Calculated properties

Compound & Symmetry & Case & Method & Remark & Result & measured \\
\hline
In1 O6 Te1 Y1 & P321 & - & r2SCAN meta-GGA & - & atomic volume 13.1 Å³/atom & - \\
Ga1 Sb2 Si1 V4 & I4/mcm & - & r2SCAN meta-GGA & - & maximum local moment m$_{max}$ 1.78 μB; magnetic polarization J 0.00 T; abs((N_↑ − N_↓)/(N_↑ + N_↓)) at E$_F$ 0.0 %; FM stabilisation energy against the most favourable competing order -120.9 meV per magnetic atom & - \\
LiBiO3 & R-3c & - & DFT (PBEsol) & - & electron effective mass 0.54 m_0 & - \\
Al4 As1 P3 & P$\bar{4}$m2 & - & DFT (PBEsol) & - & static ε$_r$ 10.8 & - \\
Cd1 Mg1 S2 & Pmc2$_1$ & - & HSEsol & - & calculated smallest valence-to-conduction band separation at the same k-point 3.21 eV; ρ 3.56 g/cm3; energy relative to the most stable decomposition products 27 meV atom⁻¹ & - \\
Lu2 Mg1 O6 Ti1 & P2$_1$/c & gap: HSE06, wavelength: 589, thickness: 500 & r2SCAN with independent particles and HSE06's gap, at long wavelengths & - & independent-particle refractive index in the long-wavelength limit 2.07; static birefringence Δn (IPA) 0.044 & - \\
bcc elemental lithium & - & - & DFT (PBEsol) & - & mean density of states in a window of roughly ±0.2 eV centred on E$_F$ 0.482 states/eV per atom; Fermi velocity averaged over the Fermi surface 8.351 10⁵ m/s; isotropically averaged Drude plasma energy 6.709 eV; mean ρ$_0$ × λ over crystal directions 9.450 10⁻¹⁶ Ω m² & plasma energy = 6.4 eV (by fitting optical data) \\
Cl1 Cr1 Se1 & P3m1 & - & r2SCAN+rVV10 & - & magnetic moment per atom 1.00 Bohr magnetons per atom & - \\
Cu1 Fe2 Se4 Tl1 & P4$_1$22 & - & r2SCAN+rVV10 & - & largest altermagnetic splitting between spin-up and spin-down bands 0.26 eV; mean altermagnetic spin-splitting energy ⟨ΔE⟩ 0.049 eV; E(lowest non-altermagnetic order) − E(lowest altermagnetic order) 0.4 meV per magnetic atom & - \\
B2 Ir2 La1 & I4/mmm & - & DFT (PBEsol) & - & magnetic moment per atom 0.00 Bohr magnetons per atom & - \\
Fe1 Ir3 & Pmm2 & - & r2SCAN meta-GGA & - & ρ 19.03 g/cm3; energy relative to the most stable decomposition products 30 meV atom⁻¹; atomization energy per atom 6.59 eV atom⁻¹; density of states at the Fermi energy 0.65 per eV per atom & Fe1 Ir3 (chengdeite, Pm-3m): density = 19.3 g/cm³ (X-ray density) \\
Fe2 Mn1 O6 Tc1 & R3 & - & r2SCAN+U & - & maximum local moment m$_{max}$ 4.04 μB; magnetic polarization J 0.22 T & - \\
FeF$_3$ (ferric fluoride) & R32 & - & PBE+U & - & maximum local moment m$_{max}$ 3.99 μB; magnetic polarization J 0.19 T; FM stabilisation energy against the most favourable competing order -154 meV per magnetic atom & FeF3 (R-3c): saturation magnetisation = 0.004 T (300 K, weak ferromagnetic moment); FeF3 (pyrochlore, Fd-3m): ordered moment = 3.32 μB (for Fe, neutron diffraction) \\
Ba1 Na1 Po3 & Cmcm & non-spin-polarized & r2SCAN+rVV10 & - & formation energy -0.96 eV atom⁻¹ & - \\
As2 Ba1 K1 Zn2 & P6$_3$/mmc & - & r2SCAN meta-GGA & - & magnetic moment per atom 0.00 Bohr magnetons per atom & - \\
Cl6 Li1 Mn1 W1 & C2 & - & r2SCAN+U & the magnetic order is undecided & maximum local moment m$_{max}$ 4.49 μB; magnetic polarization J 0.11 T; FM stabilisation energy against the most favourable competing order -4 meV per magnetic atom & - \\
Hf5 Pt3 Si8 & Pm & - & PET-OMAD-S (machine-learned potential) & - & atomic volume 15.9 Å³/atom & - \\
Ni2 Si1 Sr1 & Pmmn & - & r2SCAN+rVV10 & - & current spin polarization (I$_{maj}$ − I$_{min}$)/(I$_{maj}$ + I$_{min}$) 0.0 %; rms group velocity of electrons at the Fermi energy 5.84 10⁵ m/s; smallest principal value of the plasma frequency tensor 1.10 eV; bulk resistivity times mean free path, ρ$_{0λ}$ 18.6 10⁻¹⁶ Ω m²; ρλ along the best axis 12.2 10⁻¹⁶ Ω m²; ρλ along the worst axis 156.5 10⁻¹⁶ Ω m² & - \\
Al1 B2 N2 P1 & I$\bar{4}$m2 & - & MACE-MPA-0 (machine-learned potential) & - & bulk modulus 156 GPa & - \\
AgZn2GaSe4 & I-4 & - & r2SCAN meta-GGA & - & electron Fröhlich coupling constant α 0.29; binding energy of the large electron polaron 8.5 meV; hole Fröhlich coupling constant α 0.67; Fröhlich polaron binding energy for holes 19.6 meV; average energy of the polar LO modes 29 meV; ε$_∞$ (polaron model input) 7.21 & - \\
rock salt strontium monotelluride & Fm$\bar{3}$m & - & HSE06 hybrid DFT & - & calculated smallest valence-to-conduction band separation at the same k-point 3.29 eV; ρ 4.76 g/cm3 & smallest direct gap = 3.6 eV (optical spectroscopy), density = 4.83 g/cm³ (rock-salt) \\
Lu1 Pd2 Sn1 & Fm$\bar{3}$m & - & phonons alone in r2SCAN, at 300 K & - & electron λ$_{mfp}$(300 K) 4.3 nm & - \\
Cd3 La1 Rb1 Se5 & P3m1 & - & r2SCAN+rVV10 & - & formation energy -1.25 eV atom⁻¹ & - \\
S2 Sb1 Ta1 & P$\bar{6}$m2 & - & PET-OMat-S (machine-learned potential) & - & elastic stiffness coefficient c$_{44}$ 9.68 GPa; ν$_H$ 0.361 & - \\